## GaAl2N3 (space group Cm)
DFT-r2SCAN results
refractive indices for light polarised (at θ = 28° from z and φ = 0° from x): 2.123
refractive indices for light polarised (along b): 2.126
refractive indices for light polarised (at θ = 62° from z and φ = 180° from x): 2.162
measured: GaAl2N3 (alloy, P63mc): refractive index = 2.174 (film, in the basal plane, prism coupling at 632.8 nm)

## La2PdS3 (space group C2/c)
r2SCAN with spin–orbit coupling results
undoped Seebeck coefficient (900 K): -343 μV/K

## Cc Cu2SiSe3(010) on F-43m AlSb(110)
r2SCAN+rVV10 results
work of separation: 0.59 J/m²
shortest distance across: 2.44 Å
interface dipole: 0.46 eV

## AgCl8Li2U (space group P-1)
r2SCAN+U results
electron density of states mass: 9.1 m_e
effective density of conduction states at 300 K: 6.9e+20 per cm³
distance to the next conduction band of its spin: 0.01 eV
distance to the conduction bottom of the other spin: 0.51 eV
hole mass: 6.1 m_e
hole density of states mass: 6.5 m_e